DFT results

HSE06 gives BiInTe (P21/m, #11) a total magnetic moment per atom of 0.00 μ_B/atom. r2SCAN predicts that Ba4CaSnNb2O12 (R-3m) has a total magnetic moment per atom of 0.00 μ_B/atom. r2SCAN+rVV10 predicts that ilmenite silver antimonate has a total magnetic moment per atom of 0.00 μ_B/atom. PBEsol predicts that V2MoZn (P4/nmm) has a total magnetic moment per atom of 0.19 μ_B/atom. LDA+U gives Cd2Mn2SSe3 (P1, #1) (+2.4% uniaxial deformation along [001]) a total magnetic moment per atom of 0.00 μ_B/atom. r2SCAN gives Ti2NiPt (P4/mmm, #123) a total magnetic moment per atom of 0.00 μ_B/atom. r2SCAN gives Ca2LaYGa2O8 (P21/m) a total magnetic moment per atom of 0.00 μ_B/atom. r2SCAN+rVV10 gives In2SnO4 (P212121, #19) a total magnetic moment per atom of 0.00 μ_B/atom. HSE06 predicts that ilmenite NiTiO3 (R-3) (+2% uniaxial strain along [0001], other dimensions held) has a total magnetic moment per atom of 0.40 μ_B/atom. Experimentally, unstrained NiTiO3 (R-3) has a saturation moment per atom of 0.446 μB (in a saturating field, 1.5 K, pulsed-field magnetisation). r2SCAN predicts that Zr2CrIn (P4/mmm) has a total magnetic moment per atom of 0.18 μ_B/atom. HSE06 predicts that FeRh2Pb (I4/mmm, #139) has a total magnetic moment per atom of 1.07 μ_B/atom. r2SCAN gives Tb3Au3Ga8 (Immm) (remark: 4f moments left out) a total magnetic moment per atom of 0.00 μ_B/atom.